With DFT-HSE06, we obtain for KBiHf2O6 in R3 a computed band gap of 4.84 eV.
Calculations on YbCuAl2 in R-3m with DFT-r2SCAN yield a density of 6.80 g/cm3, an E_hull (compound itself excluded from the hull) of 8 meV atom⁻¹, a cohesive energy per atom of 3.70 eV atom⁻¹ and a total DOS at the Fermi energy of 0.67 per eV per atom.
With DFT-PBE, we obtain for chalcopyrite cadmium germanium diphosphide (remark: doubtful: it includes the strain energy of another functional's geometry) a ΔHf of -0.12 eV atom⁻¹. Experiment gives it a formation enthalpy of -97.2 kJ/mol, or -0.252 eV/atom.
With DFT-r2SCAN, we obtain for RbScO2 in P63/mmc a density of 4.61 g/cm3, an E_hull (compound itself excluded from the hull) of -27 meV atom⁻¹ and a cohesive energy per atom of 5.55 eV atom⁻¹.
Calculations on BaSrSn in P4/nmm with DFT-HSE06 yield a computed lowest direct bandgap of 0.45 eV.
Calculations on MnP-type iridium monosilicide in Pnma with DFT-r2SCAN yield a DOS near EF (about ±0.4 eV) of 0.343 states/eV per atom.
Calculations on PdUO4 in I4/mmm with r2SCAN+rVV10 yield an atomic volume of 13.1 A^3/atom.
Calculations on CeRuH3 in Pm-3m with DFT-r2SCAN yield a net spin moment of 0.22 μB per atom.
With a Pourbaix diagram (r2SCAN, with tabulated energies of ions and oxides), we obtain for GdAlO3 perovskite in Pnma (pH: 7) an aqueous decomposition free energy ΔG_pbx at 0 V and pH 7 of 0.08 eV atom⁻¹ and a proportion of atoms other than O and H forming aqueous or gaseous species at 0 V and pH 7 of 50 %.
With DFT-r2SCAN, we obtain for BaCuAu in P63/mmc an atomic volume of 26.5 A^3/atom.
Calculations on Ti2CS MAX phase (double counting: fixed, kelvin: 600) with PBEsol+DMFT at 600 K with a fixed double counting yield a spectral weight on magnetic ions normalised to the total at the poorer edge of the DMFT energy gap, assigned 0 if there is no gap or a broad band sets it of 0.0 %.
With DFT-r2SCAN, we obtain for RbKLuYO4 in Pmma a computed band gap of 4.16 eV.
Calculations on Pb2CdWO6 in R3 with DFT-r2SCAN yield a density of 9.45 g/cm3, an E_hull (compound itself excluded from the hull) of 11 meV atom⁻¹ and a cohesive energy per atom of 4.91 eV atom⁻¹.
With PET-OMAD-S (machine-learned potential), we obtain for Be2SeS in P-4m2 (1 + 1 superlattice) an atomic volume of 15.5 A^3/atom.
Calculations on SrInI3 in Cmcm with r2SCAN+rVV10 yield a density of 4.62 g/cm3, an E_hull (compound itself excluded from the hull) of 24 meV atom⁻¹ and a cohesive energy per atom of 3.14 eV atom⁻¹.
Calculations on the (010) surface of Ta2O5 in Cmmm (6.6 Å film) with SevenNet-0 (machine-learned potential) yield a surface energy γ of 0.61 J/m².
Calculations on La2Pt in R-3m with DFT-r2SCAN yield a net spin moment of 0.00 μB per atom.
Calculations on CdPbSnSe3 in P3m1 with HSE03 yield a computed lowest direct bandgap of 0.506 eV.
Calculations on Mg3MoO6 in R3 with r2SCAN+U yield a ΔHf of -2.62 eV atom⁻¹.
Calculations on Ba4InNbO8 in I41/amd with DFT-r2SCAN yield a net spin moment of 0.00 μB per atom.
Calculations on TlLuS2 in R-3m with r2SCAN+rVV10 yield a static dielectric constant of 22.4.
With r2SCAN+rVV10, we obtain for AsSI (arsenic sulfoiodide) in Pna21 a net spin moment of 0.00 μB per atom.
Calculations on FeMo2O4 in Cmcm with r2SCAN+U yield a density of 6.60 g/cm3 and an E_hull (compound itself excluded from the hull) of 87 meV atom⁻¹.
With DFT-r2SCAN, we obtain for V2C (vanadium hemicarbide) in P-3m1 a DOS near EF (about ±0.2 eV) of 0.402 states/eV per atom.